Computed values

DFT (r2SCAN) gives hexagonal YMg<sub>3</sub>Ag<sub>2</sub> in P6/mmm, hexagonal a DOS at the Fermi level of 0.56 per eV per atom.

PET-OMat-S (machine-learned potential) predicts that rhombohedral YFeO<sub>3</sub> in R-3c, rhombohedral has a lowest zone-centre optic mode frequency (negative when imaginary) of -136.7 cm^-1.

DFT (r2SCAN) predicts that monoclinic Eu<sub>3</sub>NbO<sub>6</sub> in P2<sub>1</sub>/c, monoclinic has a bulk modulus B<sub>0</sub> of 139 GPa.

DFT (PBEsol) predicts that rhombohedral TiSn<sub>3</sub>S<sub>6</sub>Se<sub>2</sub> in R-3m, rhombohedral has an atomic volume of 23.2 Å³/atom.

DFT (r2SCAN) gives tetragonal YSc<sub>4</sub>Zn<sub>5</sub> in P4/mmm, tetragonal an E<sub>f</sub> of -0.40 eV atom⁻¹.

DFT (r2SCAN) predicts that tetragonal CoPt<sub>15</sub>Zn<sub>4</sub> in P4/mmm, tetragonal has a magnetic moment per atom of 0.00 μB/atom.

DFT (r2SCAN) gives triclinic RuSi<sub>4</sub>P<sub>4</sub> in P1, triclinic an atomic volume of 16.8 Å³/atom.

DFT (r2SCAN) gives rhombohedral Sc<sub>8</sub>As<sub>3</sub>Se<sub>4</sub>S in R-3m, rhombohedral a hyperbolic spectral bandwidth Δ(ħω) of 0.00 eV and a ⟨ε<sub>2</sub>^inter⟩ (800–2500 nm) of 7.6.

DFT (r2SCAN) predicts that BaMgAg2Au in Imm2 has a 11 component of the elastic stiffness tensor in Voigt notation of 63.2 GPa, a 12 component of the elastic stiffness tensor in Voigt notation of 37.8 GPa, a 13 component of the elastic stiffness tensor in Voigt notation of 48.6 GPa, a 22 component of the elastic stiffness tensor in Voigt notation of 62.9 GPa, a 23 component of the elastic stiffness tensor in Voigt notation of 44.8 GPa and a 33 component of the elastic stiffness tensor in Voigt notation of 74.3 GPa.

r2SCAN + SOC gives ScCoPdSn in F-43m a MCA constant of 0.043 MJ/m³ and a MAE of 0.018 meV per magnetic atom.

DFT-LDA gives V<sub>Ge</sub>[0] (site 1 of 2) in tetragonal ScGe<sub>2</sub>TaO<sub>8</sub> in I-4m2, tetragonal (calculated in a cell of 24 atoms) a calculated widest DOS gap near the Fermi level E<sub>F</sub> of 3.190 eV and a calculated E<sub>gap</sub> (HOMO-LUMO) of 0.000 eV.

r2SCAN+rVV10 gives monoclinic Ba<sub>2</sub>P<sub>7</sub>Br(010) surface in P2<sub>1</sub>/m, monoclinic (terminated by half a plane of P, with P, Ba<sub>2</sub>P<sub>3</sub>Br, P, 2 P and P beneath) a calculated E<sub>g</sub>,surf of 1.71 eV.

r2SCAN+U predicts that triclinic AgNi<sub>2</sub>TeO<sub>6</sub> in P1, triclinic has an E<sub>hull</sub> of 44 meV per atom, a density of 6.59 g/cm3 and a ΔH<sub>f</sub> (incl. SOC) of -0.993 eV atom⁻¹.

r2SCAN + SOC gives orthorhombic KMnScTe<sub>3</sub> in Cmcm, orthorhombic a MCA constant of 0.12 MJ/m³ and a MAE of 0.14 meV per magnetic atom.

DFT (r2SCAN) gives trigonal Ba<sub>3</sub>ZnRuIrO<sub>9</sub> in P-3m1, trigonal (remark: has imaginary modes; may be too low, without LO-TO splitting) a phonon cutoff frequency of 756 cm^-1.

DFT (r2SCAN) gives LaMn6As4 in P-6m2 an elastic shear modulus of 47.7 GPa, a tensile modulus of 117 GPa, a ν of 0.23, a density of 6.62 g/cm3, a bulk modulus B of 71.9 GPa and an A^U of 0.09.

r2SCAN+rVV10 gives TlCuPaSe4 in P21/m an ω<sub>p</sub> of 2.44 eV, a Fermi-surface rms average of v<sub>F</sub> of 6.92 ×10⁵ m/s, a ρλ of 57.8 ×10⁻¹⁶ Ω m², a smallest principal plasma frequency of 0.07 eV, a maximum plasma energy ħω_p of 4.23 eV and a ρ<sub>0λ</sub> along the best axis of 19.3 ×10⁻¹⁶ Ω m².

r2SCAN with HSE06 band edges gives Ho on the Cu site in ZrCuKS3 in Cmcm, #63 (in the growth regime where the defect forms most readily) (remark: further charges may be stable) an E<sub>form</sub> (E<sub>F</sub> at midgap) of 2.13 eV.

HSEsol gives the (010) surface of IrB in Pnma (5.7 Å film) an E<sub>vac</sub> − E<sub>F</sub> of 5.34 eV.

vdW-DF3-opt2 predicts that monoclinic In<sub>4</sub>AsPSb<sub>2</sub> in Cm, monoclinic (+2.4% shear deformation between [010] and [100]) has a strain-induced change in total energy of 0.983 meV per atom and a shear stress σ<sub>s</sub> of 0.423 GPa.

r2SCAN+rVV10 predicts that monoclinic Tl<sub>2</sub>ZrI<sub>4</sub>Cl<sub>2</sub> in C2/m, monoclinic has an E<sub>hull</sub> of 10 meV per atom, a crystal binding energy relative to isolated atoms of 3.35 eV atom⁻¹, a density of 5.71 g/cm3 and a ΔH<sub>f</sub> (incl. SOC) of -1.181 eV atom⁻¹.

DFT (r2SCAN) gives imiterite (Ag<sub>2</sub>HgS<sub>2</sub>) in P2<sub>1</sub>/c, monoclinic an E<sub>hull</sub> of 12 meV per atom, a crystal binding energy relative to isolated atoms of 2.59 eV atom⁻¹, a density of 7.69 g/cm3 and a ΔH<sub>f</sub> (incl. SOC) of -0.168 eV atom⁻¹. Experiment gives Ag2HgS2 (P21/c) a density of 7.85 g/cm³ (imiterite).

DFT (r2SCAN) predicts that tetragonal MgMnRh<sub>14</sub> in P4/mmm, tetragonal has a maximum integrated spin magnetization within an atomic sphere of 3.74 μ_B.

vdW-DF2 predicts that Pd3P2S8 in P-3m1 has a calculated band-gap energy of 1.34 eV. Measurements on Pd3P2S8 (P-3m1) find a band gap of 2.12 eV.